Simulation summary

* ordered Ta0.5Nb0.5W3 (space group Cmmm, orthorhombic): DFT (PBEsol) (remark: doubtful) near-Fermi-level density of states (DOS, window half-width ≈ 0.2 eV) 0.338 states/eV per atom
* S2Se2SnZr (space group P-3m1, trigonal): DFT (LDA) (remark: doubtful: it includes the strain energy of another functional's geometry) enthalpy of formation -0.96 eV/atom
* TiSb–Si(001) interface: r2SCAN with HSE06 band edges (remark: this method failed its lab check) Schottky barrier height for electrons 0.40 eV, Schottky barrier height for holes 0.72 eV
* AuGeO8P2 (space group C2/m, monoclinic): DFT (r2SCAN) minimum phosphorus–oxygen bond distance d_min 1.52 Å, minimum germanium–oxygen bond distance d_min 1.84 Å, minimum gold–oxygen bond distance d_min 2.02 Å
* Gd3O7Re (space group Cmcm, orthorhombic): DFT (r2SCAN) average volume per atom 13.2 A^3/atom [experiment: volume 13.27 Å³/atom (diffraction)]
* Cl12Cu4RbSr3 (space group R32, rhombohedral): r2SCAN+U+rVV10 magnitude of C_Q(Sr) 12.1 MHz, maximum strontium nuclear quadrupole resonance (NQR) frequency 1.89 MHz
* CuFSrTe (space group P4/nmm, tetragonal), free carriers (electrons): r2SCAN+SOC Seebeck coefficient S at T = 300 K and doping concentration 1e+18 cm⁻³ -385 μV/K, Seebeck coefficient S at T = 300 K and doping concentration 1e+19 cm⁻³ -196 μV/K, Seebeck coefficient S at T = 300 K and doping concentration 1e+20 cm⁻³ -61 μV/K
* O12P3SbTiZn (space group R3c, rhombohedral): DFT (r2SCAN) average atomic basin volume of zinc from Bader analysis 9.8 Å³, average atomic basin volume of titanium from Bader analysis 7.3 Å³, average atomic basin volume of antimony from Bader analysis 16.0 Å³, average atomic basin volume of phosphorus from Bader analysis 2.9 Å³, average atomic basin volume of oxygen from Bader analysis 14.6 Å³
* In3NpTe6Y2 (space group C2/m, monoclinic): r2SCAN+rVV10 enthalpy of formation -1.07 eV/atom
* Bi3S2Te (space group P-3m1, trigonal): r2SCAN+rVV10 D(E_F) 0.041 per eV per atom
* Au5Ga3La (space group Cmcm, orthorhombic): DFT (r2SCAN) electric field gradient V_zz at La 3.83 ×10²¹ V/m², asymmetry parameter η of the La EFG tensor 0.81, magnitude of C_Q(La) 19.1 MHz, maximum lanthanum nuclear quadrupole resonance (NQR) frequency 3.80 MHz
* TiNb2C2 (space group C2/c), (131) surface: DFT (r2SCAN) electron work function 3.93 eV
* Br3Mn (space group P-1, triclinic): r2SCAN+U+rVV10 E_hull 67 meV/atom, density 4.42 g/cm³
* In2S5Zn2 (space group R3m, rhombohedral), ε_biax = -0.75% in the (11-20) plane: r2SCAN+D3(BJ) average volume per atom 21.5 A^3/atom [experiment: unstrained In2S5Zn2 (R3m): volume 22.00 Å³/atom (diffraction)]
* Cr2O9W2 (space group R-3c, rhombohedral): DFT (r2SCAN) bulk modulus B 204 GPa
* Cu3Te2 (space group P21/m, monoclinic): DFT (r2SCAN) D(E_F) with spin-orbit interaction 0.36 per eV per atom
* Cl6K5Rb (space group C2/m, monoclinic): r2SCAN+rVV10 number of electrons in occupied 4p states per Rb atom 6.0, barycentre of the filled part of the Rb 4p band referenced to the valence band edge E_v -8.07 eV, number of electrons in occupied 3p states per K atom 6.0, barycentre of the filled part of the K 3p band referenced to the valence band edge E_v -10.83 eV, number of electrons in occupied 3p states per Cl atom 5.8, barycentre of the filled part of the Cl 3p band referenced to the valence band edge E_v -0.42 eV
* ordered In0.6Al0.4As0.2Sb0.8 (space group R3m, rhombohedral), 1.5 GPa: DFT (PBEsol) (remark: without LO-TO splitting) highest phonon wavenumber at q = 0 (without LO–TO splitting) 355 cm^-1
* AlMn2Mo (110) (space group Fm-3m, cubic), d_slab = 4.1 Å: PET-OMat-S (machine-learned potential) γ_surf 2.16 J/m²
* Sr2MnWO6 (space group P21/c), at 600 K: r2SCAN+U size of cubic forces relative to harmonic forces in per cent for classical thermal motion 23, percentage share of four-phonon interactions in the scattering of heat-conducting phonons 17, percentage of κ_lat carried by phonon coherences 36
* AgLa2S4 (space group P21/c, monoclinic): DFT (r2SCAN) E(VB) − E(VB−1) 0.00 eV
* AgBaSe3Y (space group Cmcm, orthorhombic): hybrid DFT (HSE06) calculated minimum direct energy gap 2.38 eV, calculated band gap including spin-orbit coupling 1.97 eV
* Sr2AgGa (space group Amm2), (010) surface, 4.5 Å film: BLYP electron work function 0.76 eV
* AsLa4SnTe2 (space group P2/m, monoclinic), tin-119 Mössbauer spectra: r2SCAN+rVV10 Sn Mössbauer isomer shift with respect to CaSnO3 or SnO2 1.99 mm/s, quadrupole splitting (QS) at the Sn site -0.14 mm/s, electric field gradient V_zz at Sn 1.69 ×10²¹ V/m², asymmetry parameter η of the Sn EFG tensor 0.24